Reported measurements

compound & method & conventional cell volume [Å³] \\
\hline
Ca2InN (Cmcm, Z = 4, diffraction) & experiment & 355 \\
RhH (Fm-3m, 8 atoms per cell, powder, 120 K, neutron diffraction) & experiment & 64 \\
Tc (hcp, P63/mmc, 2 atoms per cell, 298 K) & experiment & 29 \\
Cr2N (hexagonal close-packed, N superlattice, P-31m, Z = 3, Cr-rich end of homogeneity range) & experiment & 87 \\
UAl8Cu4 (CeMn4Al8 type, I4/mmm, Z = 2) & experiment & 392 \\
Yb2Sn2O7 (pyrochlore, Fd-3m, Z = 8) & experiment & 1090 \\
Ho2O3 (Ia-3, 80 atoms per cell, diffraction) & experiment & 1190 \\
Ag2NiO2 (layered rhombohedral, R-3m, hexagonal axes, 15 atoms per cell, powder, X-ray diffraction) & experiment & 177 \\
K2SrNiN6O12 (Fm-3, 88 atoms per cell, diffraction) & experiment & 1160 \\
Be13Ce (D2_3, Fm-3c, Z = 8) & experiment & 1120 \\
Mg2TiO4 (spinel, Fd-3m, 56 atoms per cell, 298 K) & experiment & 601 \\
Ba2YTaO6 (Fm-3m, 40 atoms per cell, powder, X-ray diffraction) & experiment & 598 \\
RuO2 (rutile, P42/mnm, Z = 2, 295 K) & experiment & 63 \\
In2O3 (rhombohedral, R-3c, hexagonal axes, 30 atoms per cell) & experiment & 377 \\
CeNi2Ge2 (CeGa2Al2 (BaAl4) type, I4/mmm, 10 atoms per cell, X-ray diffraction) & experiment & 170 \\
CdH8C6N6O6 (P21/c, 54 atoms per cell, 298 K, diffraction) & experiment & 570 \\
Yb5Bi3 (Pnma, 32 atoms per cell, diffraction) & experiment & 1030 \\
C5H10O3N2 (P212121, Z = 4, 295 K, diffraction) & experiment & 694 \\
AlCuDy (ZrNiAl type, P-62m, 9 atoms per cell) & experiment & 172 \\
MnSbRu2 (Fm-3m, 16 atoms per cell, powder) & experiment & 238 \\
FeS (P4/nmm, Z = 2, diffraction) & experiment & 68 \\
Zn2CuAs2O8 (P-1, Z = 1, diffraction) & experiment & 157 \\
RbGeCl3 (P21/m, Z = 2, diffraction) & experiment & 309 \\
CeGa3Pd2 (P6/mmm, 6 atoms per cell, diffraction) & experiment & 107 \\
Sb2PbO6 (P-31m, 9 atoms per cell, diffraction) & experiment & 131 \\
NbZn3 (Pm-3m, Z = 1, diffraction) & experiment & 61 \\
Na2W2O7 (Cmce, Z = 8, diffraction) & experiment & 1260 \\
SrSe (NaCl type, Fm-3m, Z = 4) & experiment & 242 \\
ErAs (Fm-3m, Z = 4) & experiment & 188 \\
KAl3(SO4)2(OH)6 (alunite, R-3m, hexagonal axes, 78 atoms per cell, synthesized at 250 C, 104% of stoichiometric water) & experiment & 732 \\
FeBr2 (P-3m1, 3 atoms per cell, 293 K, diffraction) & experiment & 77 \\
KMnF3 (perovskite, Pm-3m, 5 atoms per cell, cubic or pseudocubic perovskite cell) & experiment & 74 \\